As measured, unstrained SiC (zincblende, F-43m) has an electron mass of 0.31 m_e. We ran DFT (r2SCAN) on 3C-carborundum (space group F-43m, #216) (+5.4% shear strain between [001] and [110]) and found that its CBM effective mass is 0.29 m_0.
We ran DFT (PBEsol) on NaCl-type calcium monoselenide (at 1 GPa) and found that its CBM effective mass is 0.36 m_0.
In experiments on InP (F-43m), the electron mass is 0.077 m_e (zincblende, 300 K). When cubic indium monophosphide (space group F-43m, #216) is calculated with DFT (r2SCAN), the CBM effective mass is 0.07 m_0.
We ran DFT (r2SCAN) on trigonal Hf₂N₂Se (space group P-3m1, #164) and found that its CBM effective mass is 0.42 m_0.
We ran GLLB-SC on monoclinic PbSnSSe (space group Pm, #6) (-2% biaxial strain in the (001) plane) and found that its CBM effective mass is 0.26 m_0.
We ran DFT (PBEsol) on rhombohedral TiSiC₂ (space group R3m, #160) (remark: doubtful) and found that its CBM effective mass is 0.78 m_0.
When antifluorite dilithium oxide is calculated with DFT (PBE), the CBM effective mass is 0.62 m_0.
When InAl3P4 (space group P-4m2) is calculated with DFT (PBEsol) (remark: doubtful), the CBM effective mass is 0.33 m_0.
When NaNCO (space group R3m) is calculated with DFT (PBEsol), the CBM effective mass is 0.65 m_0.
When half-Heusler titanium cobalt antimonide (space group F-43m, #216) (-1.2% biaxial strain in the (001) plane) is calculated with GLLB-SC (remark: doubtful), the CBM effective mass is 1.61 m_0.
We ran DFT (PBEsol) on InB3N4 (space group P-43m) (+0.75% biaxial strain in the (001) plane) and found that its CBM effective mass is 0.98 m_0.
When AlBP2 (space group P3m1) (+1% biaxial strain in the (11-20) plane) is calculated with DFT (r2SCAN), the CBM effective mass is 0.29 m_0.
In experiments on ZnO (P63mc), the electron mass is 0.24 mₑ. When wurtzite zinc monoxide is calculated with DFT (PBE), the CBM effective mass is 0.16 m_0.
When antifluorite disodium selenide (space group Fm-3m, #225) (at 3 GPa) is calculated with PBEsol+SOC, the CBM effective mass is 0.23 m_0.
In the lab, TiO2 (anatase, I41/amd) shows an electron mass of 1 m_e (smallest effective mass, slightly oxygen-deficient). We ran DFT (r2SCAN) on cubic titanium(IV) oxide (space group Fm-3m, #225) and found that its CBM effective mass is 0.83 m_0.
We ran PBE+D3(BJ) on hexagonal lanthanum oxysulphide (+0.8% biaxial strain in the (0001) plane) and found that its CBM effective mass is 1.02 m_0.
When trigonal BeZnS₂ (space group P3m1, #156) is calculated with DFT (PBEsol), the CBM effective mass is 0.46 m_0.
In the lab, ZnSe (F-43m) shows an electron mass of 0.16 m_e (zone-centre band edge, estimated for 0 K). When zinc-blende ZnSe is calculated with DFT (r2SCAN), the CBM effective mass is 0.13 m_0.
We ran DFT (PBEsol) on cubic zinc thioindate (space group Fd-3m, #227) and found that its CBM effective mass is 0.12 m_0.
We ran DFT (PBEsol) on GaAlBP3 (space group P3m1) and found that its CBM effective mass is 0.39 m_0.
We ran GLLB-SC on trigonal HgZn₂S₃ (space group P3m1, #156) and found that its CBM effective mass is 0.15 m_0.
We ran HSE06 with spin-orbit coupling where it matters on orthorhombic Si₃P₂ (space group Imma, #74) (carriers: both) and found that its CBM effective mass is 0.32 m_0.
When CrSeI (space group P42/mmc) is calculated with DFT (r2SCAN), the CBM effective mass is 0.17 m_0.
We ran DFT (PBE) on cubic CsGeBr3 (space group Pm-3m) (on the lattice of CsCdBr3) and found that its CBM effective mass is 0.14 m_0.
When rhombohedral Ca₂PI (space group R-3m, #166) is calculated with DFT-LDA (remark: doubtful), the CBM effective mass is 0.44 m_0.
When trigonal HfSiC₂ (space group P3m1, #156) (+3% uniaxial strain along [1-100], other dimensions held) is calculated with DFT-LDA, the CBM effective mass is 0.35 m_0.
We ran LAK on rhombohedral NaPCO (space group R3m, #160) and found that its CBM effective mass is 1.39 m_0.
When rhombohedral Cs₂CdSe₂O₆ (space group R-3m, #166) (-1.5% biaxial strain in the (10-10) plane) is calculated with DFT (PBE), the CBM effective mass is 0.64 m_0.
We ran DFT (PBE) on rhombohedral TiSi₄C₅ (space group R3m, #160) (+2% biaxial strain in the (0001) plane, other dimensions held) and found that its CBM effective mass is 0.85 m_0.
When orthorhombic NaGe₃P₃ (space group Pmc2₁, #26) is calculated with DFT (r2SCAN), the CBM effective mass is 0.42 m_0.
When monoclinic Cd₄Zn₂Se₃S₃ (space group Pm, #6) (1 + 1 superlattice) is calculated with PBE+D3(BJ), the CBM effective mass is 0.10 m_0.
When antifluorite Li2Se (space group Fm-3m) (+0.5% biaxial strain in the (001) plane) is calculated with LDA+SOC (remark: doubtful), the CBM effective mass is 0.37 m_0.